First-principles data

| compound | symmetry | case | method | remark | result | experimental value |
|---|---|---|---|---|---|---|
| Mg3 O4 Zn1 | P-6m2, hexagonal | - | GGA-PBEsol | without LO-TO splitting | highest Γ-point phonon frequency 573 cm^-1 | - |
| Ba1 La2 Rh9 | R-3m, rhombohedral | - | r2SCAN meta-GGA | - | density of states at the Fermi energy 0.97 per eV per atom | - |
| K1 Mn1 O8 W2 | P-1, triclinic | - | r2SCAN+U | - | calculated band gap Eg 1.55 eV | - |
| Ir1 La1 Ti1 | P4/nmm, tetragonal | - | r2SCAN meta-GGA | - | abs(CQ) for Ti 18.8 MHz; highest NQR transition frequency for Ti 4.03 MHz | - |
| B1 ZrC | - | - | r2SCAN meta-GGA | - | rms electron speed at EF 0.63 ×10⁶ m/s; total DOS at the Fermi level (both spins) 0.13 per eV per atom; λ 0.19; transport e-ph coupling strength (λtr) 0.22; phonon energy at which the cumulative transport electron-phonon coupling reaches half its total 54 meV | - |
| cubic CsSnBr3 | Pm-3m | - | r2SCAN meta-GGA | - | density 4.13 g cm⁻³; formation energy ΔEcp relative to the most competing phases -2 meV atom⁻¹; cohesive energy per atom 2.94 eV per atom | - |
| Cd2 H1 O5 P1 | P-1, triclinic | - | r2SCAN meta-GGA | - | average volume of cadmium atoms by Bader partitioning 16.2 Å3; average volume of hydrogen atoms by Bader partitioning 2.4 Å3; average volume of phosphorus atoms by Bader partitioning 2.8 Å3; average volume of oxygen atoms by Bader partitioning 15.5 Å3 | - |
| F3 H1 Pb1 | P2_1/m, monoclinic | - | r2SCAN meta-GGA | - | formation enthalpy -2.23 eV per atom | - |
| Al2 Ga1 P3 | Cc, monoclinic | valence-band holes | HSE06+SOC | - | peak thermoelectric power factor per relaxation time at 300 K 19 ×10¹⁰ W/(m K² s); peak thermoelectric power factor per relaxation time at 600 K 52 ×10¹⁰ W/(m K² s); peak thermoelectric power factor per relaxation time at 900 K 88 ×10¹⁰ W/(m K² s) | - |
| Ge3 Mg1 Rh4 Sr2 | C222, orthorhombic | substitutional Al impurity at the Ge site (AlGe) (4-fold site), 1/9 substitution | HSE06 hybrid DFT | - | ΔE_sub -0.12 eV | - |
| Ba2Mg2GeSi | P-6m2 | - | r2SCAN meta-GGA | - | per-atom electron population of the occupied Si(3p) states 4.4; occupied Si 3p band center relative to the valence band maximum -1.44 eV | - |
| Br5 I1 K6 | C2/m, monoclinic | - | r2SCAN+rVV10 | without LO-TO splitting | highest Γ-point phonon frequency 150 cm^-1 | - |
| γ-Li3VO4 | - | - | r2SCAN meta-GGA | - | root-mean-square displacement of oxygen atoms along a at 298 K 0.094 angstrom; rms vibrational amplitude of O in the b direction at 298 K 0.094 angstrom; square root of the c-axis mean-square displacement (MSD) of O at 298 K 0.101 angstrom | - |
| Mo1 Nb2 O8 | P1, triclinic | under biaxial strain of +0.8% in the (001) plane | r2SCAN meta-GGA | - | E_strained − E_unstrained 1.116 meV atom⁻¹; mean in-plane stress σ∥ (positive = tensile) 1.554 GPa | - |
| Fe3 H6 Na1 O14 S2 | C2, monoclinic | - | r2SCAN+U | - | atomic volume 9.9 Å^3/atom | Fe3 H6 Na1 O14 S2 (R-3m): volume = 9.81 Å³/atom (220 K, diffraction) |
| Ag1 Al1 Cd2 Se4 | Cm, monoclinic | uniaxial strain ε = -3% along [100] | HSE06 hybrid DFT | - | atomic volume 26.7 Å^3/atom | - |
| Fe1 Hf4 P1 | P4/mcc, tetragonal | - | r2SCAN meta-GGA | - | bulk modulus K 138 GPa | - |
| Na3Mg2TaO6 | C2/m | - | r2SCAN shifted to the HSE06 gap | - | index of refraction at 589 nm for light polarized perpendicular to the ab-plane 1.78; refractive index for 589 nm light polarised parallel to the b-axis 1.83; refractive index at 589 nm for light polarized along a 1.83 | - |
| Ac1 La5 N6 | C2/m, monoclinic | - | HSE06 hybrid DFT | - | calculated minimum direct band gap 0.72 eV; calculated Eg (with SOC) 0.56 eV; calculated minimum direct band gap with spin-orbit coupling 0.56 eV | - |
| Mg1 Mn1 O6 Y2 | P2_1/c, monoclinic | calculated at 300 K | r2SCAN+U | - | 50% thermal conductivity accumulation frequency 71 cm^-1; 90% thermal conductivity accumulation frequency 193 cm^-1 | - |
| antiperovskite Na3HSe | - | - | HSE06 hybrid DFT | - | calculated minimum direct band gap 4.00 eV | - |
| Al5 Ga1 N6 | P3m1, trigonal | uniaxial strain ε = -1% along [0001] | TASK | - | calculated minimum direct band gap 4.714 eV | - |
| Al7 C3 N3 | P6_3mc, hexagonal | calculated at 300 K | r2SCAN meta-GGA | - | median phonon mean free path for heat conduction 60 nm; thermal-conductivity-weighted median phonon group velocity 5.1 km s⁻¹; thermal-conductivity-weighted median phonon lifetime 11 ps | - |
| Ag3 Ba1 Sr2 | P4/mmm, tetragonal | - | r2SCAN meta-GGA | - | ħω_p 3.91 eV; rms Fermi velocity ⟨v_F²⟩^(1/2) 4.62 ×10⁵ m/s; figure of merit ρ0λ 16.3 ×10⁻¹⁶ Ω m²; ωp,min 3.89 eV; maximum plasma frequency 3.93 eV; product of bulk resistivity and mean free path (ρ0λ) along the optimal axis 16.0 ×10⁻¹⁶ Ω m² | - |